Calculations on orthorhombic Al₂NP in No. 25 with r²SCAN yield an energy of formation of -0.91 eV/atom. Calculations on tetragonal HfNi₂Si₂ in No. 139 with PBEsol yield an energy of formation of -0.83 eV/atom. Calculations on hexagonal ScP in No. 194 (initial structure: wurtzite) with PET-OMAD-S (machine-learned potential) yield an energy of formation of -1.27 eV/atom. Experimentally, ScP (Fm-3m) has a formation enthalpy of -343 kJ/mol (298 K, Knudsen effusion at 1767-2209 K). With r²SCAN, we obtain for tetragonal Ni₆AlSn in No. 123 an energy of formation of -0.27 eV/atom. With r2SCAN+U, we obtain for triclinic MgFeP₂O₇ in No. 2 an energy of formation of -2.55 eV/atom. With LDA, we obtain for YScGe2O7 in C2 (remark: doubtful: it includes the strain energy of another functional's geometry) an energy of formation of -2.89 eV/atom. With r2SCAN+D3(BJ)-ATM, we obtain for hexagonal Sr₂CaI₆ in No. 189 an energy of formation of -2.10 eV/atom. With PBEsol, we obtain for trigonal LiLaPt₂Al₂ in No. 164 an energy of formation of -0.93 eV/atom. Calculations on tetragonal CeLuCu₂O₂Te₂ in No. 99 with r²SCAN yield an energy of formation of -1.95 eV/atom. With HSE06, we obtain for orthorhombic HfZr₂In₉ in No. 69 an energy of formation of -0.26 eV/atom. With r2SCAN+rVV10, we obtain for Cu2BeGeS4 in I-42m an energy of formation of -0.60 eV/atom. With PBE+D3, we obtain for sillenite-type Bi₁₂SiO₂₀ an energy of formation of -1.43 eV/atom. With r²SCAN, we obtain for orthorhombic Ba₃SrAu₂O in No. 67 (remark: doubtful: it includes the strain energy of another functional's geometry) an energy of formation of -1.25 eV/atom. With r²SCAN, we obtain for orthorhombic Pr₃GaO₆ in No. 36 an energy of formation of -3.27 eV/atom. With r²SCAN, we obtain for rhombohedral SrMgPdCu in No. 160 an energy of formation of -0.36 eV/atom. Calculations on tetragonal ordered MgTe₀.₅Se₀.₅ in No. 123 with r²SCAN yield an energy of formation of -1.17 eV/atom. Calculations on tetragonal Mn₄VFeGe₂N₂ in No. 97 with LDA (remark: doubtful: it includes the strain energy of another functional's geometry) yield an energy of formation of -0.32 eV/atom. Calculations on orthorhombic CsBi₃Se₅ in No. 62 with optB88-vdW yield an energy of formation of -0.61 eV/atom. With r2SCAN+rVV10, we obtain for a configurationally random alloy of ZnTe₁₋ₓSₓ (x = 0.244) in No. 216 an energy of formation of -0.61 eV/atom. With r²SCAN, we obtain for triclinic La₈LuSc₇SbAsSe₁₂S₈Br₂ in No. 1 an energy of formation of -2.16 eV/atom. With r²SCAN, we obtain for hexagonal CaPt₂Al in No. 194 an energy of formation of -1.00 eV/atom. Calculations on tetragonal Tl₂InBr₄Cl in No. 107 with LDA (remark: doubtful: it includes the strain energy of another functional's geometry) yield an energy of formation of -1.01 eV/atom. Calculations on orthorhombic ordered In₀.₂₅Ga₀.₇₅P₀.₂₅Sb₀.₇₅ in No. 25 with HSE06 (remark: doubtful: it includes the strain energy of another functional's geometry) yield an energy of formation of -0.24 eV/atom. With HSE06, we obtain for orthorhombic BaNb₂O₆ in No. 51 an energy of formation of -2.92 eV/atom.